Crystal & Symmetry & System & Method & Remark & Result & measured \\
\hline
K$_5$As$_4$ & I4$_1$/a & - & r2SCAN+rVV10 & - & volume 33.3 Å³/atom & - \\
Mg$_2$MnIn$_3$S$_8$ & C2/m & - & DFT-r2SCAN & - & bulk over shear modulus 2.72; longitudinal sound speed 5.25 km/s; transverse sound speed 2.61 km/s; mean sound speed 2.93 km/s; Debye temperature 312 K; minimum lattice thermal conductivity 0.75 W/(m K) & - \\
LiBeSb & P6$_3$mc & - & HSE06 + SOC & - & undoped Seebeck coefficient (900 K) -50 μV/K & - \\
MnAuF$_6$ & C2/c & - & r2SCAN+U & - & field gradient Vzz (Mn) 2.04 ×10²¹ V/m²; field gradient's asymmetry (Mn) 0.15; quadrupole coupling size (Mn) 16.3 MHz; highest NQR line (Mn) 4.87 MHz & - \\
LaHfSbO6 & P-31c & - & r2SCAN + SOC & - & valence spin splitting 0.00 meV; valence spin splitting coefficient α 0.00 eV Å; conduction spin splitting 0.00 meV; conduction spin splitting coefficient α 0.00 eV Å & - \\
CoPdAgIn & Pmmm & under +4.5% shear between [001] and [010] & DFT-r2SCAN & - & density of states within about 0.2 eV of the Fermi level 0.378 states/eV per atom; mean Fermi velocity 6.052 10⁵ m/s; spin polarisation near the Fermi level -7.70 %; largest spin moment on one atom 1.924 μB; energy relative to the unstrained cell 4.808 meV/atom; shear stress 2.244 GPa & - \\
SrGaF$_5$ & C2/c & - & DFT-r2SCAN & - & rms displacement along one axis at 0 K (Sr) 0.041 Å; rms displacement along one axis at 0 K (Ga) 0.039 Å; rms displacement along one axis at 0 K (F) 0.072 Å & - \\
AgAuInBSe$_4$ & I-4 & - & DFT (LDA) & doubtful: it includes the strain energy of another functional's geometry & energy of mixing from Ag2InBSe4 and Au2InBSe4 in the I-4 structure -8.682 meV/atom & - \\
C$_{16}$Co$_3$CrNO$_{14}$ & P2$_1$/m & P = 4 GPa & r2SCAN+rVV10 & - & hole mass (harmonic mean over directions) 5.072 m_e & - \\
amorphous Sb28Si20Te30Se22 & - & - & r2SCAN+rVV10 & a learned potential made the glass; this method failed its lab check; its conductivities tend to be low & Allen-Feldman thermal conductivity at 300 K 0.122 W/(m K); thermal diffusivity at 300 K 0.105 mm²/s & - \\
HfS$_3$ & Cmcm & mobile holes (h⁺) & HSE06 + SOC & - & Seebeck coefficient at 300 K (doping 1e+18 per cm³) 493 μV/K; Seebeck coefficient at 300 K (doping 1e+19 per cm³) 298 μV/K; Seebeck coefficient at 300 K (doping 1e+20 per cm³) 134 μV/K; Seebeck coefficient at 300 K (doping 1e+21 per cm³) 79 μV/K & - \\
Cu$_3$AuZn$_4$ & P4/mmm & - & DFT-r2SCAN & - & nearest neighbours (Cu–Zn) 2.56 Å; nearest neighbours (Au–Zn) 2.69 Å & - \\
LaRu$_2$GeAs & I4mm & - & DFT-HSE06 & - & bulk modulus 135 GPa & - \\
Sc$_3$Pd$_4$Al$_2$ & P-3m1 & - & DFT-r2SCAN & - & states at the Fermi level 0.57 per eV per atom & - \\
Ti$_2$O(PO$_4$)$_2$ & P-1 & - & DFT-r2SCAN & - & electrons per atom (filled shells, Ti 3d) 2.0; band centre from the valence band top (filled shells, Ti 3d) -3.29 eV; electrons per atom (filled shells, P 3p) 1.0; band centre from the valence band top (filled shells, P 3p) -5.10 eV; electrons per atom (filled shells, O 2p) 4.9; band centre from the valence band top (filled shells, O 2p) -2.67 eV & - \\
C$_{16}$H$_{14}$CuO$_6$ & P2$_1$/c & - & r2SCAN+rVV10 & - & elastic constant (C11) 41.4 GPa; elastic constant (C12) 7.4 GPa; elastic constant (C13) 12.1 GPa; elastic constant (C22) 32.1 GPa; elastic constant (C23) 12.3 GPa; elastic constant (C33) 25.0 GPa & - \\
K$_2$Na$_2$OsO$_6$ & C2/m & - & r2SCAN shifted to the HSE06 gap & - & refractive index at 589 nm (at 3° from c) 2.29; refractive index at 589 nm (nearly perpendicular to the bc plane) 2.32; refractive index at 589 nm (along b) 2.39 & - \\
HfNbMo & Amm2 & - & DFT-r2SCAN & - & permittivity at 633 nm (ε1) -4.1; permittivity at 633 nm (ε2) 34 & - \\
TaCuSi & Imma & - & DFT-r2SCAN & - & states at the Fermi level 0.12 per eV per atom & - \\
MnS$_2$ & P6$_3$mc & under biaxial strain of -3.6% in the (0001) plane, other dimensions fixed & optB88-vdW & - & net magnetic moment 0.85 μB/atom & - \\
MnRu3 & P63/mmc & - & DFT-r2SCAN & - & formation energy -0.03 eV/atom & - \\
Cu$_3$CdZn$_2$Te$_6$ & P3m1 & - & DFT-r2SCAN & - & calculated band gap 0.00 eV & - \\
AgBiO$_3$ & C2/m & - & PET-OMAD-S (machine-learned potential) & - & volume 15.1 Å³/atom & AgBiO3 (R-3): volume = 14.81 Å³/atom (diffraction) \\
nickel ditelluride (0001) (P-3m1)/Ta$_2$Se(001) (P4/nmm) interface & - & - & r2SCAN+rVV10 & - & work of separation 0.51 J/m²; shortest distance across 3.53 Å; contact potential 0.94 eV & - \\
CdZnSnSe4 & I-4 & +2% biaxial strain in the (001) plane, other dimensions held & DFT-r2SCAN & - & lowest optical phonon at the zone centre (negative if imaginary) 58.76 cm⁻¹ & - \\
CaRh$_3$C & Pm-3m & - & r2SCAN + SOC & - & orbital moments (spins along a, Rh) 0.006 μB & - \\
ZnInGaO$_4$ & R3m & - & DFT-r2SCAN & signs depend on the cell's orientation & electrons' part of the Pockels coefficient (r33) -0.15 pm/V; electrons' part of the Pockels coefficient (r51) 0.50 pm/V; electrons' part of the Pockels coefficient (r13) 0.50 pm/V; electrons' part of the Pockels coefficient (r22) 0.11 pm/V & - \\
Ba$_2$GaTaO$_6$ & P4/mmm & - & SCAN+rVV10 & - & calculated smallest direct gap 2.035 eV & - \\
WMo3Fe8 & R3m & - & DFT-r2SCAN & - & electrons per atom (filled shells, W 5d) 5.0; band centre from the Fermi level (filled shells, W 5d) -2.59 eV; electrons per atom (filled shells, Mo 4d) 5.4; band centre from the Fermi level (filled shells, Mo 4d) -2.41 eV; electrons per atom (filled shells, Fe 3d) 6.7; band centre from the Fermi level (filled shells, Fe 3d) -2.79 eV & - \\
C$_{11}$H$_7$ClFN$_3$O & P-1 & - & r2SCAN+rVV10 & - & mean electron effective mass 9.70 m_e & - \\
Mn$_2$Au$_3$Al$_3$ & P6$_3$/mcm & - & DFT-r2SCAN & - & mean Bader charge (Mn) 0.80 e; mean Bader charge (Au) -2.32 e; mean Bader charge (Al) 1.79 e & - \\
CaPt$_2$GaSi & P4/nmm & - & DFT-r2SCAN & - & formation energy -1.01 eV/atom & - \\